First-principles data

[DFT-HSE06] melt-quenched amorphous La18.18Hf18.18O63.64 (at.%), Cl substitutional on O (Cl_O), mean value for the sites sampled (remark: this method missed its lab check; a learned potential made the glass; only 2 of 6 sites gave a value): ε_vert(0→+1) − E_VBM = 2.88 eV, vertical charge transition level below the CBM, charge 0 to +1 = 2.49 eV
[r2SCAN+rVV10] Fr2NpI6 (space group #225): shortest Np–I bond length = 2.99 Å, shortest Fr–I bond length = 4.19 Å
[PBEsol with the coupling to phonons] La6YCd (space group R32) (remark: relaxed again into space group Fm-3m): electronic specific heat coefficient γ = 43.96 mJ/(mol K²)
[r2SCAN+rVV10 with HSE06 band edges] fcc Cu (100) contact to tetragonal AlInP2 (001) [zincblende (100)] (remark: this method failed a lab check: a barrier's change between two metals on one substrate): n-type barrier height = 0.92 eV, p-type barrier height = 1.26 eV
[DFT-r2SCAN] MgNbPtCu (space group #216): niobium 4d density of states at the Fermi energy per eV per niobium atom = 0.58, platinum 5d density of states at the Fermi energy per eV per platinum atom = 0.076, copper 3d density of states at the Fermi energy per eV per copper atom = 0.12
[PBE0] cubic Sc2O3 (space group Ia-3), N on O's site next to N on O's site (remark: the host may rearrange around N_O–N_O(+4)): ε(4+/3+) − Ev = 1.17 eV
[DFT-r2SCAN] SrMgGa3 (space group #63): strontium 4d density of states at the Fermi energy per eV per strontium atom = 0.37, gallium 4s density of states at the Fermi energy per eV per gallium atom = 0.018, gallium 4p density of states at the Fermi energy per eV per gallium atom = 0.40
[HSE06+SOC] BaC2 (space group #15), p-type conduction: highest power factor normalised by the relaxation time at 300 K = 27 ×10¹⁰ W/(m K² s), highest power factor normalised by the relaxation time at 600 K = 38 ×10¹⁰ W/(m K² s), highest power factor normalised by the relaxation time at 900 K = 39 ×10¹⁰ W/(m K² s)
[DFT-r2SCAN] RhPt4Cu7 (space group P-3m1): shortest Cu–Cu bond length = 2.49 Å, shortest Rh–Cu bond length = 2.60 Å, shortest Pt–Cu bond length = 2.65 Å
[DFT-r2SCAN] Y2Rh2Zn3 (space group #12): R(450 nm) = 49 %, R(550 nm) = 53 %, R(633 nm) = 56 %, R(650 nm) = 57 %
[DFT-r2SCAN] InSn3 (space group I4/mmm): real dielectric function ε1(633 nm) = -36, imaginary part of the dielectric function at 633 nm = 36
[r2SCAN+rVV10 shifted to the HSE06 gap] C20H25NO4 (space group P1): static index of refraction (electronic only) = 1.68, high-frequency relative permittivity = 2.81, RI at 589 nm = 1.72, zero-frequency electronic birefringence Δn(0) = 0.258, optical birefringence at 589 nm = 0.311, νd = 22
[r2SCAN with HSE06 band edges] α-Li2O, interstitial Li (Li_i): ε(+/0) − Ev = 6.51 eV, Ec − ε(+/0) = 0.14 eV
[r2SCAN+rVV10] Sn5AsTe4 (space group #79): tin 5s density of states at the Fermi energy per eV per tin atom = 0.16, tin 5p density of states at the Fermi energy per eV per tin atom = 0.16, arsenic 4s density of states at the Fermi energy per eV per arsenic atom = 0.026, arsenic 4p density of states at the Fermi energy per eV per arsenic atom = 0.35, tellurium 5s density of states at the Fermi energy per eV per tellurium atom = 0.018, tellurium 5p density of states at the Fermi energy per eV per tellurium atom = 0.35
[mBEEF] zinc blende CdS: atomic volume = 25.8 A^3/atom [experiment: volume = 24.81 Å³/atom (diffraction)]
[DFT-r2SCAN] Ba2AuN2 (space group #15): DOS at the Fermi level (SOC included) = 0.49 per eV per atom